First-principles data

Q: What does HSE06 give for Sr₂ZnBiP in P2₁/m, no. 11?
A: The calculated Eg is 0.8 eV.

Q: What does mBEEF give for Ba₂CoB₂O₆ in R-3m, no. 166 ((0001) plane strained biaxially by +2.4%)?
A: The calculated Eg is 0.0 eV.

Task: estimate the r²SCAN0 result for 6H-perovskite Ba₃MgSb₂O₉.
Answer: calculated Eg 6.4 eV

Q: What does r2SCAN give for Mg₂PAs₃ in Cmc2₁, no. 36?
A: The calculated Eg is 0.9 eV.

Q: What does r2SCAN give for Sc2SbS in R-3m?
A: The calculated Eg is 0.0 eV.

Task: estimate the HSE06 result for Ca2Ga2O5 in Pnma.
Answer: calculated Eg 4.0 eV

Task: estimate the r2SCAN result for Lu2Cu(SO4)2(TeO3)2 in P-1.
Answer: calculated Eg 1.7 eV

Task: estimate the HSE06 result for SrMnSnS₄ in Fdd2, no. 43.
Answer: calculated Eg 3.0 eV

Task: estimate the WC result for Y₄Sb₃As in Pm-3m, no. 221.
Answer: calculated Eg 0.0 eV

Task: estimate the HSE06 result for EuMg₂FeH₈ in P-3m1, no. 164.
Answer: calculated Eg 1.6 eV

Task: estimate the HISS result for the (11-20) surface of GaAl2N2P in P3m1 (8.3 Å film).
Answer: calculated Eg 1.8 eV

Q: What does DD-r²SCANH with spin-orbit coupling give for Mg₂GaSbO₆ in R3, no. 146?
A: The calculated Eg is 6.6 eV.

Q: What does HSE06 give for Li₃MnV₂Se₆ in C2/m, no. 12?
A: The calculated Eg is 0.0 eV.

Task: estimate the HISS result for Mg2La3Ga in Cmmm.
Answer: calculated Eg 0.0 eV

When LiF (Fm-3m) is measured, the band gap is 13.6 eV (direct).
Q: What does HSE06 give for LiF in Fm-3m?
A: The calculated Eg is 11.5 eV.

Experiment gives ZnAs2 (P21/c) a band gap of 0.92 eV.
Task: estimate the HSE06 result for ZnAs2 in P43212.
Answer: calculated Eg 1.7 eV

Q: What does PBEsol give for PbAl₂ZrO₆ in R32, no. 155?
A: The calculated Eg is 2.1 eV.

Q: What does HSE06 give for Rb₂Eu₂BiSb in P4mm, no. 99?
A: The calculated Eg is 1.5 eV.

Q: What does HSE06 give for Sr₃LaNb₃O₁₂ in R3, no. 146?
A: The calculated Eg is 4.7 eV.

Q: What does HSE06 give for Sc₃In₂GaN₆ in P3m1, no. 156?
A: The calculated Eg is 2.3 eV.

Q: What does r2SCAN give for Bi₃ScO₆ in R-3, no. 148?
A: The calculated Eg is 2.8 eV.

In the lab, unstrained CdSe (phase not stated) shows a band gap of 1.74 eV (bulk material).
Task: estimate the r2SCAN result for CdSe in Fm-3m (+1.5% uniaxial strain along [001]).
Answer: calculated Eg 0.0 eV

Experiment gives GaPO4 (P3121) a band gap of 7.1 eV.
Task: estimate the HSE06 result for idealized high-cristobalite GaPO₄.
Answer: calculated Eg 6.5 eV

Experimentally, Zn2In2S5 (R3m) has a band gap of 2.5 eV (IIIa, 300 K, direct, E perpendicular to c, reflection).
Q: What does GW (G₀W₀@r²SCAN) give for Zn₂In₂S₅ in R3m, no. 160?
A: The calculated Eg is 1.1 eV.